DFT results

trigonal B2 N1 P1 in P3m1, #156, (0001) plane strained biaxially by +0.75% / GFN1-xTB (tight binding) / theoretical min. direct gap: 1.049 eV
tetragonal In1 Pd2 Ti2 in P4/mbm, #127 / r²SCAN / average volume per atom: 16.9 Å³ per atom
rhombohedral Sb, 2 GPa / r²SCAN / Drude plasma energy ħω_p averaged over directions: 2.956 eV / Drude plasma frequency for light polarized in the basal plane: 3.354 eV / ωp ∥ c: 1.927 eV / mean ρ0 × λ over crystal directions: 61.16 10⁻¹⁶ Ω m² / bulk resistivity × MFP, basal plane: 48.70 10⁻¹⁶ Ω m² / ρ0λ along c: 125.3 10⁻¹⁶ Ω m²
tetragonal Al2 As3 Ga1 in I-4m2, #119 / RPBE / average electron effective mass: 0.10 m₀
rhombohedral As1 Ba2 Cl1 in R-3m, #166 / GGA-PBEsol / lowest q = 0 optical phonon frequency ν_opt (minus sign if imaginary): 74.02 cm-1
HoRu2Ge2 in I4/mmm / GGA-PBE / D_calc: 9.54 g cm⁻³ / energy above the lowest-energy combination of other phases: -56 meV atom⁻¹ / electronic density of states at the Fermi level N(EF): 0.54 per eV per atom
trigonal Mg3Sb2, +1% strain applied along the [11-20] axis / MACE-MPA-0 (machine-learned potential) / strain energy per atom: 0.341 meV atom⁻¹ / uniaxial normal stress (compression negative): 0.400 GPa
rhombohedral C1 Cd1 N2 in R3m, #160 / r²SCAN+rVV10 / D_calc: 4.86 g cm⁻³ / energy above the lowest-energy combination of other phases: 22 meV atom⁻¹ / cohesive energy: 4.69 eV/atom
tetragonal N1 Sb1 Th1 in I4/mmm, #139 / r²SCAN+rVV10 / net magnetization: 0.00 μB per atom
MgAgAs-type YAuPb, (110) surface plane, thickness t = 11.9 Å / GGA-PBE (remark: doubtful: it includes the strain energy of another functional's geometry) / surface energy σ: 1.09 J/m2
monoclinic I1 Na2 Ni2 O4 in Cm, #8 / r²SCAN (remark: the magnetic order is undecided) / net magnetization: 0.00 μB per atom
orthorhombic As5 Li3 Mn6 in Imm2, #44 / r²SCAN / D_calc: 4.43 g cm⁻³ / cohesive energy: 3.31 eV/atom / electronic density of states at the Fermi level N(EF): 0.19 per eV per atom
GaAl2NP2 in P3m1, -0.75% biaxial strain in the (0001) plane / GGA-PBEsol / lowest q = 0 optical phonon frequency ν_opt (minus sign if imaginary): 79.06 cm-1
hexagonal Lu1 O4 P1 in P6_422, #181 / GGA-PBE / average volume per atom: 14.0 Å³ per atom [measured: Lu1 O4 P1 (I41/amd): volume 11.44 Å³/atom (298 K, diffraction)]
K2MnCrS4 in I-4 / GGA-PBE / D_calc: 2.48 g cm⁻³ / cohesive energy: 3.60 eV/atom
orthorhombic Cs4 Mn1 S4 Sr1 in I222, #23 / GGA-PBE / D_calc: 3.57 g cm⁻³ / energy above the lowest-energy combination of other phases: 65 meV atom⁻¹ / cohesive energy: 3.25 eV/atom
hexagonal Sn1 Yb2 in P6_3/mmc, #194 / r²SCAN / ΔEf: -0.73 eV/atom
hexagonal B1 Lu1 Pt2 in P6_222, #180 / r²SCAN / D_calc: 15.17 g cm⁻³ / energy above the lowest-energy combination of other phases: -77 meV atom⁻¹ / cohesive energy: 6.55 eV/atom / electronic density of states at the Fermi level N(EF): 0.19 per eV per atom
cubic O3 Pb2 Rb2 in I2_13, #199 / r²SCAN+rVV10 / D_calc: 6.48 g cm⁻³ / energy above the lowest-energy combination of other phases: -57 meV atom⁻¹ / cohesive energy: 3.77 eV/atom
tetragonal Cd1 Te1 in P4/nmm, #129 / GGA-PBE / theoretical min. direct gap: 0.94 eV [measured: Cd1 Te1 (zincblende, F-43m): band gap 1.43 eV (298 K)]
rhombohedral Al1 C2 Ti1 in R-3m, #166 / GGA-PBEsol / lowest q = 0 optical phonon frequency ν_opt (minus sign if imaginary): 225.0 cm-1 / phonon contribution to the basal-plane electrical resistivity at 300 K: 12.25 uOhm cm / e-ph resistivity at 300 K (I ∥ c): 22.64 uOhm cm / λep: 0.507 / electron mean free path at 300 K: 6.851 nm
monoclinic ordered Hf0.5Ti0.5O2 in P2_1, #4, (001) surface plane, thickness t = 10.1 Å / GGA-PBE (remark: doubtful: it includes the strain energy of another functional's geometry) / surface energy σ: 2.50 J/m2
rhombohedral Ca2 I1 Si1 Zn1 in R3m, #160 / r²SCAN+rVV10 / net magnetization: 0.00 μB per atom
tetragonal Al3 B1 N2 P2 in P-4m2, #115 / MACE-MPA-0+D3(BJ) (machine-learned potential) (remark: without LO-TO splitting) / highest phonon wavenumber at q = 0 (without LO–TO splitting): 640 cm-1